First-principles data

formula, space group, system, theory, remark, result, lab value
ZrTiRh, "I4mm, No. 107", -, r2SCAN+rVV10, -, magnetization M 0.00 μB per atom, -
Sr2TiPbO6, "Amm2, No. 38", P = 9 GPa, PBE, -, electron effective mass 0.46 m_e, -
LaGdF6, "P-6m2, No. 187", -, r2SCAN, the magnetic order is undecided, magnetization M 0.88 μB per atom, -
matlockite-type BaFBr, "P4/nmm, No. 129", -, r2SCAN, -, mean atomic volume 25.4 Å^3/atom, volume = 25.20 Å³/atom (diffraction)
wurtzite InAs, "P63mc, No. 186", -, PET-OMAD-S (machine-learned potential), without LO-TO splitting, ω_max(Γ) 209 cm^-1, "InAs (P63mc): highest zone-centre phonon = 217.2 cm⁻¹ (nanostructure, 78 K, Raman scattering)"
cubic CdS, "F-43m, No. 216", -, PBEsol, -, Hill shear modulus 17.51 GPa; Young's modulus (Voigt–Reuss–Hill average) 47.95 GPa; energy relative to wurtzite 1.48 meV atom⁻¹; VRH Poisson's ratio 0.369; polycrystalline longitudinal sound velocity 4.185 km/s, "CdS (P63mc): shear modulus = 15 GPa, Young's modulus = 45 GPa, longitudinal speed of sound = 4.5 km/s (single crystal, 300 K, piezoelectrically active mode); CdS (hexagonal, P63mc): Poisson's ratio = 0.38 (polycrystal, 293 K)"
CsMgH3, Pm-3m, -, HSE06, -, calculated energy band gap 2.84 eV, -
CePtSb, "P63mc, No. 186", -, r2SCAN, -, mass density 10.25 g cm⁻³; energy relative to competing phases -67 meV atom⁻¹; cohesive energy per atom 5.33 eV atom⁻¹; total DOS at the Fermi energy 0.23 per eV per atom, -